At the r2SCAN level, SrMgGa2 (Pnma, orthorhombic) shows a volume of 25 Å³/atom.
At the LDA level, BaGa2Se4 (Cccm, orthorhombic) shows a volume of 27 Å³/atom.
According to PBEsol, Cu2InBTe2Se2 (P1, triclinic) has a volume of 23 Å³/atom.
At the mBEEF level, MgAs2 (I4_122, tetragonal) (at 2 GPa) shows a volume of 23 Å³/atom.
At the r2SCAN level, BaPd2Si4 (I4/mmm, tetragonal) shows a volume of 21 Å³/atom.
According to r²SCAN+rVV10, C14H8N2O8 (P-1, triclinic) has a volume of 10 Å³/atom. In the lab, it shows a volume of 10.32 Å³/atom (296 K, diffraction).
At the r2SCAN level, ScGa7N8 (Cm, monoclinic) shows a volume of 12 Å³/atom.
According to MACE-MPA-0 (machine-learned potential), PtIn2GeO6 (R3, rhombohedral) (uniaxial [0001] strain of +3.6%) has a volume of 12 Å³/atom.
According to PBEsol, La6AsPSe4 (C2/m, monoclinic) has a volume of 27 Å³/atom.
According to PBEsol, LaY3Zn3Ga (R3m, rhombohedral) (R3m ordering, 25% unlike pairs) has a volume of 23 Å³/atom.
At the r²SCAN+rVV10 level, YSiBr (P-3m1) shows a volume of 25 Å³/atom.
At the r2SCAN level, Hf2Ta2Al3 (P6/mmm, hexagonal) shows a volume of 18 Å³/atom.
According to PET-OMAD-S (machine-learned potential), Sr5NbV3O15 (P3m1, trigonal) has a volume of 12 Å³/atom.
At the r2SCAN level, Tm2CdS4 thiospinel shows a volume of 24 Å³/atom.
At the r2SCAN level, Sc5TiN6 (C2/m, monoclinic) shows a volume of 11 Å³/atom.
At the r2SCAN level, KHF2 (R-3m, rhombohedral) shows a volume of 17 Å³/atom. As measured, KHF2 (I4/mcm) has a volume of 13.68 Å³/atom (diffraction).
At the r2SCAN level, AgGeNbO5 (C2/c) shows a volume of 13 Å³/atom.
At the LDA level, chalcopyrite CuInS2 (I-42d) shows a volume of 20 Å³/atom. Measurements on CuInS2 (I-42d) find a volume of 21.20 Å³/atom (diffraction).
At the r2SCAN level, LaCoGa2 (Cmcm, orthorhombic) shows a volume of 19 Å³/atom.
According to HSE06, Sr14Ti15SnO45 (P4, tetragonal) (NM calculation) has a volume of 12 Å³/atom.
At the r2SCAN level, Ca3MoO6 (R3, rhombohedral) shows a volume of 13 Å³/atom.
At the PBEsol level, ScP (P-6m2, hexagonal) (uniaxial [11-20] strain of -1.5%) shows a volume of 19 Å³/atom. Measurements on unstrained ScP (Fm-3m) find a volume of 18.74 Å³/atom (diffraction).
At the r²SCAN+D4 level, CuAgSi4P6 (Cm) shows a volume of 18 Å³/atom.
At the r2SCAN level, AuZn5 (P21/m) (-0.75% biaxial strain in the (010) plane) shows a volume of 15 Å³/atom.